First-principles data

ordered AlAs0.25Sb0.75 (P-4m2, #115), -1% uniaxial strain along [100] / HLE17 / calculated minimum direct band gap 1.419 eV
Co2FeGa4 (I4/mmm, #139) / r2SCAN / absorptive part of the interband relative permittivity at 3 eV 11 / absorptive part of the interband relative permittivity at 5 eV 13
Pd5Pb3 (Cmcm) / r2SCAN / calculated band gap 0.00 eV
BCl3 (P63/m), at 1 GPa / HSE06+BSE / E_b (lowest direct exciton) 3.134 eV / lowest optically allowed excitonic transition energy 4.879 eV / refractive index at 589 nm including excitonic effects 1.782
Zr3PdPt2Zn2Al (Amm2) / r2SCAN / unscreened plasma frequency 3.56 eV / RMS Fermi velocity 4.10 ×10⁵ m/s / product of electrical resistivity ρ and carrier mean free path λ 17.4 ×10⁻¹⁶ Ω m² / min. plasma freq. 1.96 eV / maximum plasma frequency 5.33 eV / resistivity scaling figure of merit ρλ for the best axis 8.56 ×10⁻¹⁶ Ω m²
ClHg2NaO2 (P6222, #180) / r2SCAN / effective mass of electrons 0.60 m0
HfZrO4 (P21), Ga on Zr's site / DD-RSH-CAM (remark: further charges may be stable) / ε(+/-) − E_v 1.91 eV / E_c − ε(+/-) 4.82 eV
AlO3Y perovskite, -1.6% biaxial strain in the (001) plane / r2SCAN / lowest q = 0 optical phonon frequency ν_opt (minus sign if imaginary) 132.2 cm^-1 / mean electronic dielectric constant ε_∞ 3.862 / static refractive index n(0) averaged over directions 1.965 [measured: unstrained AlO3Y (Pnma): refractive index 1.95; unstrained AlO3Y (orthorhombic distorted perovskite (Pbnm), Pnma): electronic permittivity 3.625 (single crystal, along b, 300 K, spectroscopic ellipsometry)]
FeGeReRh (F-43m, #216) / HSE06 (remark: doubtful) / atomic volume 13.7 Å3/atom
AuPd2Sc2 (C2/c, #15) / r2SCAN / (ρλ)_max (worst transport axis) 30.3 ×10⁻¹⁶ Ω m²
SnGe3 (Imm2), (110) surface, 11.9 Å film, hydrogen-capped / HSE03+SOC (remark: doubtful: this k-mesh is coarse for a metal) / CBM depth below vacuum 3.67 eV
RbNaCu2F6 (Pmmm) / r2SCAN+U / average Bader volume of Rb 21.4 Å^3 / average Bader volume of Na 9.7 Å^3 / average Bader volume of Cu 8.5 Å^3 / average Bader volume of F 13.7 Å^3
P63/mmc Lu(0001) on C2/m BiSe2(100) / r2SCAN+rVV10 / shortest interatomic distance across the interface 2.57 Å / dipole potential step across the interface -1.26 eV
SbSeCl (P21/m) / rVV10 / mean layer spacing 6.046 Å
TiTaPt2AlCu3 (Pmm2), -2% biaxial strain in the (001) plane / r2SCAN / cell length a 3.783 Å / b 3.828 Å / lattice parameter c 7.803 Å / theoretical density 12.29 g/cc / mean nearest-neighbour (NN) spacing 2.597 Å / min. Al–1NN distance 2.577 Å
monoclinic HfO2 (P21/c), La on Hf's site next to Lu on Hf's site / HSE06 (remark: the host may rearrange around La_Hf–Lu_Hf(+2); shallow levels aren't counted) / maximum stable charge 2 e
Cl48Cs8K8Pb15Rh (P-1, #2) / HSE06 / calculated band gap 2.22 eV
GaLa2MnO6 (P21/c, #14) / r2SCAN+U (remark: without LO-TO splitting) / highest phonon wavenumber at q = 0 (without LO–TO splitting) 691 cm^-1
BaN8OSi6 (Imm2, #44), -3.6% biaxial strain in the (001) plane / r2SCAN / E_strained − E_unstrained 45.17 meV/atom / average in-plane stress (σ_xx + σ_yy)/2 (tensile > 0) -17.50 GPa
AsCuSe (Pbcn, #60), Se_Cu center / the study of a defect in HSE06 (with r2SCAN's lattice and size correction) / defect acceptor ionization energy E_A − E_V calculated with HSE06 0.04 eV / min(E_T − E_V, E_C − E_T) for the deepest defect level in HSE06 0.04 eV
AgO13P4Ta (P212121, #19) / r2SCAN / hole effective mass along the a axis 14 m0
NaNi3O6 (C2/m, #12) / r2SCAN+U / atomic volume 11.5 Å3/atom
DyKS2 (R-3m, #166), Cl_S center / HSE06 (remark: 4f levels left out) / ε(+/0) − E_v 3.15 eV / E_c − ε(+/0) 0.06 eV
CdMg4O8Zn3 (P3m1, #156) / r2SCAN+D3(BJ) / calculated largest gap near E_F 1.202 eV / calculated gap between the highest occupied and lowest unoccupied levels 1.202 eV
BaGdAuTe3 (Cmcm) / r2SCAN+rVV10 / V_zz at the Ba nucleus -2.11 ×10²¹ V/m² / electric field gradient asymmetry η at the barium nucleus 0.09 / Ba quadrupolar coupling constant C_Q (absolute value) 12.1 MHz / highest pure quadrupole resonance frequency of barium 6.04 MHz / V_zz at the Gd nucleus -4.24 ×10²¹ V/m² / electric field gradient asymmetry η at the gadolinium nucleus 0.92
SiO2 (I-42d) / r2SCAN / effective mass of electrons 0.56 m0 [measured: SiO2 (amorphous): electron mass 0.5 m_e (film, tunnelling effective mass, thermally grown thin oxide, Fowler-Nordheim tunnelling)]
Al13.1Si10.2Ti8Y5.1O63.6 glass / r2SCAN with HSE06's shift (remark: a learned potential made the glass) / calculated Tauc optical gap 4.466 eV / refractive index at a wavelength of 633 nm 1.820
stannite Cu2S4SnZn, Mg_Cu center, in the growth that favours it most / r2SCAN with HSE06 band edges / ΔH_f (E_F = E_VBM + E_g/2) 0.52 eV
Ti(SO4)2·2H2O (P21/c, #14) / r2SCAN+rVV10 shifted to the HSE06 gap / n_∞ 1.76 / electronic part of the relative permittivity (ε_el) 3.08 / RI at 589 nm 1.80 / optical birefringence (λ → ∞) 0.056 / birefringence Δn at 589 nm 0.072 / V_d 24
SnSiF6 (C2/c) / r2SCAN / modulus of rigidity 20.5 GPa / elastic modulus (E) 49.4 GPa / Poisson coefficient 0.20 / theoretical density 4.24 g/cc / bulk modulus under hydrostatic loading 27.1 GPa / universal anisotropy factor A_U 1.9
MnPt6Ru (C2/m, #12) / r2SCAN / Mn–Pt nearest-neighbor distance 2.76 Å / Ru–Pt nearest-neighbor distance 2.76 Å
Al2CaF2O8Sr5 (Fmm2, #42), V_Ca center, in the growth that favours it most / r2SCAN with HSE06 band edges / ΔH_f (E_F = E_VBM + E_g/2) -1.15 eV